Reported measurements

formula & method & cell volume V \\
\hline
BaB6 (Pm-3m, Z = 1) & experiment & 78.18 Å³, or 11.17 Å³ per atom \\
C3H5ON9 (P-1, 36 atoms per cell, 173 K, diffraction) & experiment & 360.8 Å³, or 10.02 Å³ per atom \\
LuBe13 (Fm-3c, 112 atoms per cell) & experiment & 1052 Å³, or 9.39 Å³ per atom \\
GdFe6Ga6 (Immm, Z = 2, polycrystal, powder XRD) & experiment & 377.5 Å³, or 14.52 Å³ per atom \\
Ga4SnSe7 (Pc, Z = 2, 293 K, diffraction) & experiment & 630.1 Å³, or 26.25 Å³ per atom \\
C8H5NO2 (P-1, Z = 2, 296 K, diffraction) & experiment & 338.6 Å³, or 10.58 Å³ per atom \\
Mg2SnO4 (alloy, Fd-3m, 56 atoms per cell, powder X-ray diffraction) & experiment & 649 Å³, or 11.59 Å³ per atom \\
ZnFe2O4 (spinel, Fd-3m, 56 atoms per cell) & experiment & 608.5 Å³, or 10.87 Å³ per atom \\
TiZn16 (Cmcm, 68 atoms per cell, diffraction) & experiment & 1039 Å³, or 15.28 Å³ per atom \\
LaPd3 (Pm-3m, Z = 1, diffraction) & experiment & 75.42 Å³, or 18.85 Å³ per atom \\
NdMg (Pm-3m, 2 atoms per cell, diffraction) & experiment & 57.92 Å³, or 28.96 Å³ per atom \\
ScF3 (R32, hexagonal axes, Z = 3, diffraction) & experiment & 195.2 Å³, or 16.26 Å³ per atom \\
KDyH2C2SO9 (P21/c, 64 atoms per cell, 173 K, diffraction) & experiment & 758.2 Å³, or 11.85 Å³ per atom \\